DFT results

r2SCAN run on C₂Ga₂Mo₃Ta [P3m1] finished: ε2^inter(3 eV) = 19, ε2^inter(5 eV) = 8.9
HSE06 run on AuFeY₂ [P4/mmm], -1.5% biaxial strain parallel to (001) (remark: doubtful) finished: D(E) averaged from about 0.2 eV below to about 0.2 eV above EF = 0.510 states/eV per atom, largest single-site spin moment (m_max) = 2.653 μB
r2SCAN+U run on SrPu3V4O16 [P-4m2] finished: net magnetization = 0.58 Bohr magnetons per atom
r2SCAN+SOC run on Cd₄NaP₃ [R3̄m] (remark: The undoped crystal's own electrons and holes change the coefficient by 10 μV/K or more up to 10¹⁸ per cm³ at 600 K and up to 10¹⁹ at 900 K, and the second set's often at heavier doping and lower temperature too. Those values, of which some even have their sign reversed, hang on the gap, and on giving electrons and holes the same relaxation time. r2SCAN usually makes a gap too narrow. HSE06 gives these bands a gap of 0.65 eV) finished: Seebeck coefficient α at 300 K without doping = -482 μV K⁻¹, Seebeck coefficient α at 600 K without doping = -241 μV K⁻¹, Seebeck coefficient α at 900 K without doping = -179 μV K⁻¹
r2SCAN run on CuLaO₃ [P4/mbm] finished: atomic volume = 11.4 Å3/atom; vs observed: CuLaO3 (P4/mmm): volume = 11.59 Å³/atom (diffraction)
r2SCAN run on P₂Sc₃Te [P6₃/mmc] finished: Fermi-level density of states g(EF) in the presence of SOC = 0.27 per eV per atom
r2SCAN run on HO₅STm [P2₁/c] finished: shortest H–O bond length = 0.97 Å, shortest S–O bond length = 1.46 Å, shortest Tm–O bond length = 2.20 Å
r2SCAN+rVV10 run on amorphous 75ZrO₂–25Nb₂O₅ (mol%) (remark: a learned potential made the glass) finished: vibrational specific heat (harmonic, T = 100 K) = 0.186 J/g·K, vibrational specific heat (harmonic, T = 150 K) = 0.289 J/g·K, vibrational specific heat (harmonic, T = 200 K) = 0.369 J/g·K, vibrational specific heat (harmonic, T = 250 K) = 0.428 J/g·K, vibrational specific heat (harmonic, T = 300 K) = 0.471 J/g·K, vibrational specific heat (harmonic, T = 400 K) = 0.526 J/g·K